B20 FeGe: theory against experiment

### Band gap
| source | value | notes |
|---|---|---|
| DFT-HSE06 | 0.00 eV | calculated |
| RPBE | 0.00 eV | calculated |
| B3LYP | 0.00 eV | calculated |
| rVV10 | 0.00 eV | calculated |
| DFT (LDA) | 0.09 eV | calculated |
| r2SCAN+rVV10 | 0.00 eV | calculated |
| DFT-r2SCAN | 0.00 eV | calculated |
| vdW-DF-cx | 0.00 eV | calculated |
| DFT-PBEsol | 0.00 eV | calculated |
| PBE+D3 | 0.00 eV | calculated |
| r2SCAN+D3 | 0.00 eV | calculated |
| PBE0 | 0.00 eV | calculated |
| optB88-vdW | 0.00 eV | calculated |
| DFT-PBE | 0.00 eV | calculated |
| measured | 0 eV | a metal, no gap |

### Volume
| source | value | notes |
|---|---|---|
| r2SCAN0 | 14.07 Å³/atom | calculated |
| HSEsol | 13.35 Å³/atom | calculated |
| vdW-DF-cx | 12.21 Å³/atom | calculated |
| DFT-PBEsol | 12.14 Å³/atom | calculated |
| r2SCAN+rVV10 | 12.67 Å³/atom | calculated |
| DFT-r2SCAN | 13.17 Å³/atom | calculated |
| B3LYP | 14.55 Å³/atom | calculated |
| optB86b-vdW | 12.4 Å³/atom | calculated |
| MACE-MPA-0 (machine-learned potential) | 12.76 Å³/atom | calculated |
| DFT-PBE | 12.68 Å³/atom | calculated |
| DFT (LDA) | 11.68 Å³/atom | calculated |
| DFT-HSE06 | 13.96 Å³/atom | calculated |
| PBE0 | 13.87 Å³/atom | calculated |
| r2SCAN+D4 | 12.68 Å³/atom | calculated |
| measured | 12.89 Å³/atom | diffraction |

### Highest zone-center phonon (calculated without LO-TO splitting)
| source | value | notes |
|---|---|---|
| DFT-r2SCAN | 285 cm⁻¹ | calculated |
| measured | 290 cm⁻¹ | cubic B20, single crystal, far-infrared reflectivity |

### Heat capacity at 300 K
| source | value | notes |
|---|---|---|
| DFT-r2SCAN | 48.8 J/(K mol FeGe) | calculated |
| measured | 51.7 J/(mol K) | heat capacity, cubic B20, single crystal, 298 K, heat-pulse calorimetry |

### Net moment
| source | value | notes |
|---|---|---|
| DFT (LDA) | 0 μB/atom | calculated |
| DFT-r2SCAN | 0 μB/atom | calculated |
| PBE+D3 | 0.515 μB/atom | calculated |
| DFT-PBE | 0.525 μB/atom | calculated |
| RPBE | 0.55 μB/atom | calculated |
| optB86b-vdW | 0.515 μB/atom | calculated |
| AM05 | 0.505 μB/atom | calculated |
| revTPSS | 0.52 μB/atom | calculated |
| rev-vdW-DF2 | 0.515 μB/atom | calculated |
| BEEF-vdW | 0.575 μB/atom | calculated |
| OFR2 | 0.525 μB/atom | calculated |
| vdW-DF-cx | 0.515 μB/atom | calculated |
| DFT-HSE06 | 1.15 μB/atom | calculated |
| DFT-PBEsol | 0.51 μB/atom | calculated |
| measured | 0.5 μB | saturation moment per atom, B20, bulk, field-saturated helimagnet |

### Bulk modulus
| source | value | notes |
|---|---|---|
| DFT-PBEsol | 188 GPa | calculated |
| DFT-r2SCAN | 106 GPa | calculated |
| measured | 135 GPa | cubic B20, 230 K, high-pressure synchrotron powder diffraction |
| measured | 130 GPa | cubic B20, 295 K, high-pressure synchrotron powder diffraction |
| measured | 147 GPa | cubic B20, 82 K, high-pressure synchrotron powder diffraction |

### Debye temperature
| source | value | notes |
|---|---|---|
| DFT (LDA) | 514 K | calculated |
| r2SCAN+D4 | 439 K | calculated |
| BEEF-vdW | 438 K | calculated |
| MS2 | 506 K | calculated |
| AM05 | 489 K | calculated |
| rVV10 | 428 K | calculated |
| DFT-r2SCAN | 399 K | calculated |
| DFT-PBEsol | 476 K | calculated |
| r2SCAN+rVV10 | 440 K | calculated |
| optB88-vdW | 429 K | calculated |
| r2SCANh | 375 K | calculated |
| LAK | 363 K | calculated |
| revPBE | 433 K | calculated |
| DFT-PBE | 444 K | calculated |
| measured | 390 K | cubic B20, single crystal, calorimetric, low-temperature specific heat |

### Lattice constant a
| source | value | notes |
|---|---|---|
| DFT (LDA) | 4.537 Å | calculated |
| DFT-PBEsol | 4.596 Å | calculated |
| DFT-PBE | 4.663 Å | calculated |
| r2SCAN+rVV10 | 4.663 Å | calculated |
| optB86b-vdW | 4.629 Å | calculated |
| r2SCAN+D4 | 4.663 Å | calculated |
| MS2 | 4.597 Å | calculated |
| HSE06+D3 | 4.721 Å | calculated |
| DFT-r2SCAN | 4.723 Å | calculated |
| revPBE | 4.692 Å | calculated |
| AM05 | 4.587 Å | calculated |
| BEEF-vdW | 4.686 Å | calculated |
| vdW-DF3-opt2 | 4.629 Å | calculated |
| revTPSS | 4.593 Å | calculated |
| measured | 4.7 Å | cubic B20 |
| measured | 4.701 Å | cubic B20, 290 K |